Calculated properties

With r²SCAN, we obtain for YMg6Al [Amm2] an energy of formation of -0.03 eV/atom.
With r²SCAN, we obtain for defect chalcopyrite ZnGa2Se4 [I-4] an electronic permittivity of 6.73, an ionic permittivity of 3.05, a refractive index of 2.60, a birefringence of 0.031, a reflectance below the gap of 0.197 and an electronic polarisability of 26.6 Å³ per formula unit.
Experiment gives Cd0.5Zn0.5S0.5Se0.5 (wurtzite, P63mc) a band gap of 2.43 eV (film, 300 K, optical transmission). With HSE, we obtain for CdZnSSe [P63mc] (using the MgZnSSe cell parameters) a computed smallest direct gap of 2.472 eV.
With r²SCAN, we obtain for CaGaAs [Cmcm] an electrons per atom (filled shells, Ga 4s) of 1.1, a band centre from the Fermi level (filled shells, Ga 4s) of -7.19 eV, an electrons per atom (filled shells, Ga 4p) of 2.1, an electrons per atom (filled shells, As 4s) of 1.6, a band centre from the Fermi level (filled shells, As 4s) of -11.23 eV and an electrons per atom (filled shells, As 4p) of 4.4.
Calculations on the D019 Mn3Ga(0001) surface [P63/mmc] (slab: large) with RPBE yield an adsorption energy of N by RPBE of -0.82 eV, an adsorption energy of O by RPBE of -1.01 eV and an adsorption energy of N less that of O by RPBE of 0.19 eV.
Calculations on ZnNi2V2O8 [Cmce] with GGA-PBEsol yield a bulk modulus of 139 GPa.
As measured, MnSnTeO6 (chiral trigonal, MnSb2O6 type, P321) has an ordered moment of 5.1 μB (for Mn, 3 K, neutron powder diffraction). With r2SCAN+U, we obtain for MnSnTeO6 [P-31c] a largest spin moment within a sphere of 4.36 μB, a mean spin splitting in the top 1 eV of filled states of 0.007 eV, a mean spin splitting in the bottom 1 eV of empty states of 0.004 eV and a best other order less best altermagnet of 1.1 meV per magnetic atom.
Calculations on H_{i} in KPt2S3 [R-3m] with r2SCAN with HSE06 band edges yield a transition level above valence band (+1/0) of 1.02 eV, a transition level below conduction band (+1/0) of 1.10 eV, a transition level above valence band (0/-1) of 1.60 eV and a transition level below conduction band (0/-1) of 0.51 eV.